Calculated properties

With hybrid DFT (HSE06), we obtain for Sc7V9O24(10-1) (P1, no. 1) (Sc termination above Sc2O5, from the bulk band edges) a valence band maximum below the vacuum level of 4.38 eV.

With r2SCAN+rVV10, we obtain for IrBi2 (C2/m, no. 12) an elastic constant C44 of 33.0 GPa, an elastic constant C55 of 8.4 GPa, an elastic constant C66 of 22.6 GPa, an elastic constant C15 of -0.4 GPa, an elastic constant C25 of -11.9 GPa and an elastic constant C35 of -9.7 GPa.

Calculations on Zn2MnSe3 (Cc, no. 9) with r2SCAN and PBEsol+U yield a frequency of the strongest IR mode of 199 cm^-1, an integrated IR intensity (strongest peak) of 175 km/mol, a sum of IR intensities of 1016 km/mol and a wavenumber of the highest-lying longitudinal polar phonon of 249 cm^-1.

With r2SCAN+rVV10, we obtain for Ca11Bi10 (I4/mmm, no. 139) a ρ of 6.37 g/cm^3.

With DFT-PBEsol, we obtain for Ba4Ge3O10 (I4/mmm, no. 139) (-1.5% uniaxial strain along [110]) a wavenumber of the lowest-lying optical phonon at the Brillouin zone centre (negative if imaginary) of 64.27 cm^-1.

With DFT (r2SCAN), we obtain for the (011) surface of La4Al2O9 (P21/c) (ending in O over O and 2 Al) an outward relaxation of surface O atoms relative to the slab center of 0.00 Å.

Calculations on BaLaSn2 (Cmcm, no. 63) with DFT (r2SCAN) yield an elastic constant C44 of 25.1 GPa, an elastic constant C55 of 38.4 GPa and an elastic constant C66 of 22.0 GPa.

Calculations on BaCaAu2Al2 (P-3m1, no. 164) with DFT (r2SCAN) yield an absolute value of the nuclear quadrupole coupling constant of calcium of 0.741 MHz, a highest NQR transition frequency for Ca of 0.159 MHz, a main component Vzz of the EFG tensor at Al of 3.49 ×10²¹ V/m², an aluminum electric field gradient (EFG) asymmetry parameter of 0.00, an absolute value of the nuclear quadrupole coupling constant of aluminum of 12.4 MHz and a highest NQR transition frequency for Al of 3.71 MHz.

With GW (G₀W₀@r2SCAN), we obtain for BaSn3O4 (P-62c, no. 190) a theoretical minimum direct band gap of 3.11 eV, a quasi-particle pole strength at the valence band top of 0.77, a Z factor at the conduction band edge of 0.80, a theoretical band-gap energy (incl. SOC) of 3.10 eV and a theoretical minimum direct band gap with spin-orbit coupling of 3.10 eV.

Calculations on SnBiP (C2/m, no. 12) with r2SCAN+rVV10 (remark: metallic, and in good metals electrons carry most of the heat) yield a ratio of bulk modulus to shear modulus of 3.11, a longitudinal wave speed cL of 3.20 km s⁻¹, a speed of sound (transverse waves) of 1.52 km s⁻¹, a Debye velocity of 1.71 km s⁻¹, a ΘD of 170 K and an amorphous limit of the lattice thermal conductivity of 0.39 W/m-K.

Calculations on VWMn4 (F-43m) with DFT (r2SCAN) yield a reflectivity at 450 nm of 59 %, a reflectivity at 550 nm of 60 %, a reflectivity at 633 nm of 59 % and a reflectivity at 650 nm of 59 %.

Calculations on hole carriers in LiSi2B (P42/nmc, no. 137) with r2SCAN + spin-orbit coupling yield a maximum PF/τ at 300 K with a Seebeck coefficient of at least 100 μV/K in magnitude of 2.1 ×10¹⁰ W/(m K² s).

Calculations on hole carriers in Ba3Te4O11 (P-1, no. 2) with HSE06 + spin-orbit coupling (remark: The holes are so heavy that they may hop rather than move in bands, which the calculation assumes) yield a peak τ-scaled power factor σS²/τ at 300 K of 3.5 ×10¹⁰ W/(m K² s), a peak τ-scaled power factor σS²/τ at 600 K of 3.9 ×10¹⁰ W/(m K² s) and a peak τ-scaled power factor σS²/τ at 900 K of 3.5 ×10¹⁰ W/(m K² s).

Calculations on Nb2PdSe2S4 (C2/m) with r2SCAN+rVV10 yield a ħω_p (intraband, unscreened) of 2.14 eV, a smallest eigenvalue of the unscreened plasma frequency tensor of 0.44 eV, a lowest plasmon energy of 21.19 eV, a solar absorptivity of the opaque material of 63 %, a visible light transmittance of a 10 nm film of 41 % and a spectral width of the hyperbolic regime of 0.17 eV.

With HSE06 + spin-orbit coupling, we obtain for holes in Ca2ZnSb2 (Cmc21) a S (600 K, doping 1e+18 cm⁻³) of 421 μV K⁻¹, a S (600 K, doping 1e+19 cm⁻³) of 266 μV K⁻¹ and a S (600 K, doping 1e+20 cm⁻³) of 120 μV K⁻¹.

With DFT (r2SCAN), we obtain for LiCu2AsSe4 (I-42m, no. 121) an Eg (r2SCAN, no SOC) of 0.23 eV.

With DFT (r2SCAN), we obtain for thallium metavanadate (Pbcm, no. 57) (remark: elastically unstable) a ρ of 6.05 g/cm^3. In experiments on TlVO3 (Pbcm), the density is 6.09 g/cm³ (290 K).

With hybrid DFT (HSE06), we obtain for CuMg2TeO6 (P1, no. 1) an ion-clamped dielectric constant of 3.67, an index of refraction of 1.92, a birefringence magnitude of 0.087, a reflectance in the transparent region below the gap of 0.099 and an electronic polarizability of 12.0 Å³ per formula unit.

With DFT (r2SCAN), we obtain for zinc tantalate (Pbcn, no. 60) a mean linear CTE at 300 K of 6.1 10⁻⁶/K, an average linear CTE (300–1000 K) of 7.2 10⁻⁶/K, an αL (full QHA, 300 K) of 6.3 10⁻⁶/K, a Grüneisen parameter γ at 300 K of 1.17, a thermal pressure coefficient at 300 K of 3.2 MPa/K and a zero-point volume expansion of 0.55 % of volume.

With DFT (r2SCAN), we obtain for hcp Sc (P63/mmc) a mean linear expansion coefficient α at 1000 K of 11.0 10⁻⁶/K and a mean linear expansion coefficient α at 1300 K of 11.2 10⁻⁶/K.

Calculations on Cmcm ZrSi2(021)/P-3m1 La2O2S(0001) with r2SCAN+rVV10 with HSE06 band edges (remark: this method failed a lab check: a barrier's change between two metals on one substrate) yield a Schottky barrier height for electrons of 1.23 eV and a Schottky barrier height for holes of 2.86 eV.

Calculations on YRu3B2 (P6/mmm) with DFT-PBEsol yield a ρ of 8.906 g/cm^3, a mean NN distance of 2.310 Å, a cell length a of 5.452 Å, a lattice constant c of 2.996 Å and an average of the 20 shortest interatomic distances from the Y site of 3.110 Å. Experimentally, it has a = 5.471, c = 3.027 Å (295 K, powder X-ray diffraction).

With r2SCAN + spin-orbit coupling, we obtain for potassium scandium tungstate (C2/c, no. 15) a valence-band spin splitting of 0.00 meV, a valence-band spin-splitting constant of 0.00 eV Å, a SOC-induced conduction-band spin splitting of 0.00 meV and a coefficient α of the linear-in-k spin splitting in the conduction band of 0.00 eV Å.

Calculations on Ag2InO4 (I41/a, no. 88) with DFT-PBEsol yield a DOS within ~0.4 eV of EF of 0.468 states/eV per atom.

With DFT (r2SCAN), we obtain for HfFeSn (P-62m, no. 189) an average Bader volume per Hf atom of 15.1 Å3, an average Bader volume per Fe atom of 16.6 Å3 and an average Bader volume per Sn atom of 21.4 Å3.

Calculations on Ti3Fe6In2Ga (Immm, no. 71) with DFT (r2SCAN) (remark: doubtful) yield a V/N of 14.5 Å^3/atom.

With PET-MAD-S 1.6+D3(BJ) (machine-learned potential), we obtain for Ga3AlBP5 (R3m, no. 160) (-0.75% uniaxial strain along [11-20]) a wavenumber of the lowest-lying optical phonon at the Brillouin zone centre (negative if imaginary) of 64.64 cm^-1.

With DFT (LDA), we obtain for xenon (P63/mmc, no. 194) (at 3 GPa) a wavenumber of the lowest-lying optical phonon at the Brillouin zone centre (negative if imaginary) of 41.60 cm^-1.

Calculations on P4/mmm MnIr(110) on P-3m1 Nd2O2S(0001) with r2SCAN+rVV10 yield a shortest interfacial contact distance of 1.98 Å and an interface dipole of 1.66 eV.

With r2SCAN+rVV10, we obtain for K2PrSbS4 (P21) a G-modulus of 21 GPa and a modulus of elasticity of 52 GPa.

Calculations on Li4CeSm3S8 (R-3m, no. 166) with r2SCAN shifted to the HSE06 gap yield a n(E ⊥ c) at 589 nm of 2.27 and a refractive index n in the crystallographic c direction at λ = 589 nm of 2.17.

With r2SCAN+U, we obtain for NaBiCo2F8 (Cmmm, no. 65) a V/N of 13.9 Å^3/atom.